hybrid DFT (HSE06) predicts that CaCd2Sb2 (space group P-3m1) has a theoretical band gap of 0.77 eV.
DFT (r2SCAN) predicts that monoclinic La$_2$RhGe$_2$ (space group C2/m) (remark: metallic, and in good metals electrons carry most of the heat) has a bulk over shear modulus of 2.90, a longitudinal sound speed of 3.95 km/s, a transverse sound speed of 1.92 km/s, a mean sound speed of 2.16 km/s, a Debye temperature of 222 K and a minimum lattice thermal conductivity of 0.52 W/(m K).
DFT (r2SCAN) predicts that rhombohedral Na$_2$AmAtO$_6$ (space group R-3) has a hole mass (in the ab plane) of 6.6 m_e and a hole mass (along c) of 12 m_e.
r2SCAN+rVV10 predicts that LaYNiS5 (space group P4/nmm) has a largest atomic moment of 1.35 μB, a magnetisation of 0.00 T, a size of the spin polarisation at Fermi level of 0.00 % and a lead of parallel spins over the best other order of -209 meV per magnetic atom.
DFT (r2SCAN) gives tetragonal NbWIr$_2$ (space group P4/mmm) a permittivity at 633 nm (ε1) of 11 and a permittivity at 633 nm (ε2) of 26.
Measurements on BaGa4 (I4/mmm) find a volume of 22.48 Å³/atom (diffraction). DFT (r2SCAN) gives tetragonal BaGa$_4$ (space group I4/mmm) a volume of 22.4 Å³ per atom.
DFT (r2SCAN) gives CsNaBe2F6 (space group C2/c) an electrons per atom (filled shells, Cs 5p) of 5.9, a band centre from the valence band top (filled shells, Cs 5p) of -4.07 eV, an electrons per atom (filled shells, F 2p) of 5.7 and a band centre from the valence band top (filled shells, F 2p) of -1.74 eV.
DFT (r2SCAN) gives rhombohedral LaMg$_2$Au$_4$In (space group R-3m) a plasma frequency of 4.48 eV, a rms Fermi velocity of 6.11 ×10⁵ m/s, a resistivity times mean free path of 16.5 ×10⁻¹⁶ Ω m², a lowest plasma frequency of 3.54 eV, a highest plasma frequency of 4.89 eV and a resistivity times mean free path along best axis of 14.2 ×10⁻¹⁶ Ω m².
DFT (r2SCAN) gives orthorhombic KGaF$_4$ (space group Pnma) a hole mass (along c) of 3.5 m_e, a hole mass (along a) of 22 m_e and a hole mass (along b) of 47 m_e.
DFT (r2SCAN) predicts that monoclinic LaMgB$_5$O$_{10}$ (space group P2$_1$/c) has a bulk modulus of 155 GPa.
DFT (r2SCAN) predicts that hexagonal Ti$_5$Ga (space group P-62m) has a shear modulus of 67.0 GPa, a Young's modulus of 170 GPa, a Poisson ratio of 0.27, a density of 5.13 g/cm³, a hydrostatic bulk modulus of 122 GPa and a universal anisotropy index of 0.00.
r2SCAN+rVV10 with HSE06 band edges gives the point defect V$_{S}$ in orthorhombic Hg$_3$CdS$_4$ (space group Pmn2$_1$) (2a site at x = 0, y = 0.83, z = 0.13, growth conditions giving the lowest defect formation energy) (remark: further charges may be stable) a formation energy with Fermi level at valence band top (charge +2) of -0.24 eV and a formation energy with Fermi level at valence band top (charge 0) of 0.97 eV.
r2SCAN+rVV10 gives rhombohedral C$_5$N$_4$ (space group R3c) ((11-20) biaxial strain, ε = +3%) a median energy of the optical transitions of 8.561 eV, an energy relative to the unstrained cell of 1.268 meV/atom and a mean in-plane stress, positive in tension of 0.807 GPa.
DFT (r2SCAN) gives orthorhombic Al$_5$P$_3$S$_3$ (space group Pmm2) an electron mass (along a) of 0.35 m_e, an electron mass (along c) of 0.43 m_e and an electron mass (along b) of 0.52 m_e.
r2SCAN with HSE06 band edges predicts that the point defect Mg$_{Al}$ in rhombohedral Al$_4$C$_3$ (space group R-3m) (6c site (0, 0, 0.29), most favorable growth conditions for this defect) has a formation energy with Fermi level at valence band top (charge 0) of 1.31 eV and a formation energy with Fermi level at valence band top (charge -1) of 1.41 eV.
optB88-vdW predicts that cubic MgRhCuGa (space group F-43m) has a density of states within about 0.2 eV of the Fermi level of 0.447 states/eV per atom and a mean Fermi velocity of 7.281 10⁵ m/s.
r2SCAN+U predicts that monoclinic Cu$_3$MgFe$_2$O$_8$ (space group C2/m) has a volume of 10.3 Å³ per atom.
DFT (r2SCAN) predicts that orthorhombic YAlGe (space group Cmcm) has a unscreened plasma energy of free electrons of 4.20 eV, a least unscreened plasma energy over polarisations of 3.35 eV, a lowest plasmon of 15.40 eV, a sunlight absorbed by an opaque piece of 46 %, a daylight through a 10 nm film of 22 % and a width of hyperbolic range of 0.00 eV.
DFT (r2SCAN) predicts that tetragonal Fr$_2$CaH$_4$ (space group I4/mmm) (remark: without LO-TO splitting) has a top optical phonon of 995 cm⁻¹.
DFT-PBEsol predicts that Cs4AuLiAs2 (space group C2/m) has a bulk modulus of 17 GPa.
MACE-MPA-0 (machine-learned potential) gives tetragonal AlB$_2$N$_3$ (space group I-4m2) a volume of 7.4 Å³ per atom.
HSE06+BSE predicts that monoclinic benzene (C$_6$H$_6$) (at a pressure of 2 GPa) has a binding energy of the lowest direct exciton of 1.698 eV and a refractive index at 589 nm with excitons of 1.944.
r2SCAN+U gives tetragonal Am$_2$TiO$_4$ (space group I4/mmm) an interband ε2 (0.5 eV) of 13, an interband ε2 (0.75 eV) of 11, an interband ε2 (1 eV) of 12, an interband ε2 (1.25 eV) of 15, an interband ε2 (1.5 eV) of 9.9 and an interband ε2 (2 eV) of 2.4.
r2SCAN shifted to the HSE06 gap gives AgPt2Se3 (space group P-3m1) a refractive index at long wavelengths of 4.56, an electronic permittivity of 20.8, a refractive index at 589 nm of 3.75, a birefringence at long wavelengths of 1.116, a birefringence at 589 nm of 0.442 and an onset of direct absorption at 1 per μm of 0.96 eV.
DFT (r2SCAN) predicts that orthorhombic Sr$_5$Co (space group Pnma) has a volume of 46.8 Å³ per atom.
DFT (r2SCAN) gives orthorhombic RuIrGe$_2$ (space group Pmc2$_1$) a shear modulus of 97.1 GPa, a Young's modulus of 252 GPa, a Poisson ratio of 0.30, a density of 12.2 g/cm³, a hydrostatic bulk modulus of 202 GPa and a universal anisotropy index of 0.19.
r2SCAN+rVV10 predicts that monoclinic AmI$_2$ (space group P2$_1$/c) has a mean phonon frequency (Am) of 59 cm-1 and a mean phonon frequency (I) of 76 cm-1.
r2SCAN+rVV10 gives glassy Ge$_{27}$Se$_{35}$Te$_{38}$ (remark: a learned potential made the glass) a harmonic heat capacity (100 K) of 0.192 J/(g K), a harmonic heat capacity (150 K) of 0.222 J/(g K), a harmonic heat capacity (200 K) of 0.237 J/(g K), a harmonic heat capacity (250 K) of 0.245 J/(g K), a harmonic heat capacity (300 K) of 0.249 J/(g K) and a harmonic heat capacity (400 K) of 0.254 J/(g K).
DFT (r2SCAN) gives tetragonal Y$_2$RuZn$_4$ (space group P4/nmm) a quadrupole coupling size (Zn) of 14.4 MHz and a highest NQR line (Zn) of 4.04 MHz.
PET-OMat-S (machine-learned potential) predicts that monoclinic Ga$_4$In (space group C2/m) has a lowest optical phonon at the zone centre (negative if imaginary) of 45.33 cm⁻¹.
r2SCAN+U and HSE06 predicts that Sr2MnTiO5 (space group Ima2) has a strongest infrared line of 360 cm-1, a strongest infrared line's intensity of 2782 km/mol, a total infrared intensity of 10762 km/mol and a highest polar longitudinal frequency of 674 cm-1.
r2SCAN+rVV10 predicts that Cs2OsO3 (space group P63/mmc) has a net moment of 0.00 μB per atom.